First-principles data

Within DFT (r2SCAN), a (110)-oriented surface of Ta2Ru (space group #123) (6.7 Å film) is found to have a surface energy of 2.66 J/m².
Sr2Ir2Al3 (space group C2/m) was studied in DFT (r2SCAN), where its interband ε2 (3 eV) equals 8.4 and its interband ε2 (5 eV) equals 4.9.
K3NaCl4 (space group #65) was studied in WC, where its mean electron mass equals 0.44 electron masses.
Within r²SCAN+rVV10, CeAsTe (space group #139) is found to have a volume of 26.5 Å³ per atom.
Within r²SCAN+rVV10, Ba4RhO2 (space group #63) is found to have a field gradient Vzz (Rh) of -2.98 ×10²¹ V/m², a field gradient's asymmetry (Rh) of 0.35, a field gradient Vzz (O) of -1.32 ×10²¹ V/m², a field gradient's asymmetry (O) of 0.71, a quadrupole coupling size (O) of 0.820 MHz and a highest NQR line (O) of 0.227 MHz.
Sr2NdCu2NbO8 (space group #140) was studied in hybrid DFT (HSE06) (remark: 4f levels left out), where its computed band gap equals 2.60 eV.
Within r²SCAN+U, MnHfF6 (space group #148) is found to have a highest phonon frequency of 642 cm-1, a mean phonon frequency of 253 cm-1, a Debye temperature of the mean phonon frequency of 486 K, a widest phonon gap of 154 cm-1, a zero point energy of 47.1 meV/atom and an isochoric specific heat at 298 K of 0.492 J/(g K).
Within the RPA on the bulk modulus (on r²SCAN's orbitals), FeB-type TiSi (space group Pnma) is found to have a bulk modulus by the RPA of 147 GPa.
Within r²SCAN+rVV10, Rb3La2SmS6 (space group #12) is found to have a mean electron mass of 0.64 electron masses.
CaGa2Sn (space group #123) was studied in DFT (r2SCAN), where its energy of formation equals -0.31 eV per atom.
Within r²SCAN+DMFT at 600 K with a fixed double counting, paramagnetic, with an assumed rate for phonons, Co2Si (space group #62) (remark: with mostly assumed scattering) is found to have a resistivity at 600 K by DMFT of 102 μΩ cm.
Within DFT (r2SCAN), the (111) surface of VFeAs2 (space group Pbcn) is found to have a work function of 4.66 eV.
Within r²SCAN with HSE06 band edges, praseodymium on the barium site (Pr_Ba) in BaMo4O8(PO4)2 (space group #121) (remark: further charges may be stable) is found to have a zero phonon line (hole capture at charge 0) of 1.76 eV, a relaxation energy (hole capture at charge 0) of 0.88 eV, a mean phonon energy (hole capture at charge 0) of 75 meV, a classical barrier to nonradiative capture (hole capture at charge 0) of 0.22 eV, an emission peak if radiative (hole capture at charge 0) of 0.88 eV and an emission width at 300 K (hole capture at charge 0) of 0.64 eV.
Within DFT (r2SCAN), Sc2ZrRh4Zn (space group #166) is found to have a computed band gap of 0.00 eV.
Within r²SCAN+U, Mg(VO)2(PO4)2 (space group #12) is found to have an electron density of states mass of 16 m_e, an effective density of conduction states at 300 K of 1.6e+21 per cm³, a distance to the next conduction band of its spin of 0.02 eV, a hole mass of 44 m_e, a hole density of states mass of 19 m_e and an effective density of valence states at 300 K of 2.2e+21 per cm³.
N-type conduction in Bi4Nb2O11 (space group #2) was studied in HSE06+SOC, where its highest power factor over relaxation time (300 K) equals 8.3 ×10¹⁰ W/(m K² s), its highest power factor over relaxation time (600 K) equals 11 ×10¹⁰ W/(m K² s) and its highest power factor over relaxation time (900 K) equals 12 ×10¹⁰ W/(m K² s).
UP2S6 (space group #84) (at 300 K) was studied in r²SCAN+rVV10, where its lattice thermal conductivity (a) equals 1.9 W/(m K), its lattice thermal conductivity (b) equals 1.9 W/(m K) and its lattice thermal conductivity (c) equals 2.8 W/(m K).
Within hybrid DFT (HSE06), the gallium–antimony complex (Ga_Ge–Sb_Ge) in rutile GeO2 is found to have a binding energy (positive if they attract) (Fermi level at the valence band's top) of 0.19 eV, a binding energy (positive if they attract) (Fermi level at mid-gap) of 0.43 eV, a binding energy (positive if they attract) (Fermi level at the conduction band's bottom) of 0.43 eV and a binding energy (positive if they attract) (between neutral defects) of 3.93 eV.
Within hybrid DFT (HSE06), ZnGa4As4S (space group #160) is found to have a highest vibration at Γ, without the longitudinal shift, in HSE06 of 347 cm⁻¹, a scattering efficiency of the strongest Raman line between 150 and 450 cm⁻¹ in HSE06 of 800.1 10⁻⁹ per cm and steradian, a scattering efficiency of all the Raman lines between 150 and 450 cm⁻¹, longitudinal ones aside, in HSE06 of 2944.8 10⁻⁹ per cm and steradian, a share of the strongest Raman line between 150 and 450 cm⁻¹ in the spectrum's area, in HSE06 of 25 % and a strongest Raman line between 150 and 450 cm⁻¹ in HSE06 of 275 cm⁻¹.
Within DFT (r2SCAN), PrTmS3 (space group #11) is found to have an energy of formation of -2.41 eV per atom.
La2PTe (space group #166) was studied in r²SCAN+rVV10, where its interband ε2 (3 eV) equals 5.6 and its interband ε2 (5 eV) equals 8.8.
Within DFT (r2SCAN), Sc2Mn3Si4 (space group #14) is found to have a states at the Fermi level of 0.46 per eV per atom.
Within DFT (r2SCAN), Au12Ge (space group Im-3) is found to have a shear modulus of 16.1 GPa, a Young's modulus of 46.5 GPa, a Poisson ratio of 0.44, a density of 17.4 g/cm³, a hydrostatic bulk modulus of 139 GPa and a universal anisotropy index of 1.6.
Within r²SCAN+rVV10, NaTlLaCl5 (space group #15) is found to have an energy above hull of 125 meV/atom, a cohesive energy of 3.95 eV/atom, a density of 3.55 g/cm³ and a formation energy with spin-orbit coupling of -2.140 eV/atom.
6H-CdI2 (space group #164) was studied in r²SCAN+rVV10, where its computed least direct gap equals 2.75 eV and its computed band gap with spin-orbit coupling equals 2.30 eV. Measurements on CdI2 (P63mc) find a smallest direct gap of 3.8 eV (at an unstated temperature, by optical reflectivity, on a single crystal). Measurements on CdI2 (phase not stated) find a band gap of 3.5 eV.
Within hybrid DFT (HSE06), InTaO4 (space group C2) is found to have a computed band gap of 4.88 eV.
Within DFT (r2SCAN), V2MoMnB4 (space group #25) is found to have a mean Bader basin volume (V) of 8.7 Å³, a mean Bader basin volume (Mo) of 12.8 Å³, a mean Bader basin volume (Mn) of 9.6 Å³ and a mean Bader basin volume (B) of 8.6 Å³.
Within r²SCAN+rVV10 with HSE06 band edges, the carbon vacancy (V_C) in C4H4CaO6 (space group #15) (site 8f at 0.17 0.19 0.78) (remark: further charges may be stable) is found to have a transition level above valence band (+2/0) of 1.44 eV and a transition level below conduction band (+2/0) of 4.87 eV.
La5GeSe4 (space group #87) was studied in r²SCAN+rVV10, where its states at the Fermi level equals 0.46 per eV per atom.
Within hybrid DFT (HSE06), a (11-1)-oriented surface of Sr4MoO6 (space group #15) (top layer Sr2O2, then Sr, from the bulk band edges) is found to have a surface electron affinity of 0.55 eV.
Within DFT (r2SCAN), Ag4AuZn4 (space group #139) is found to have an energy of formation of -0.07 eV per atom.
Within DFT (r2SCAN), La3NiIn5 (space group #189) is found to have a wavelength (dip in reflectance) of 540 nm and a reflectance (dip in reflectance) of 52 %.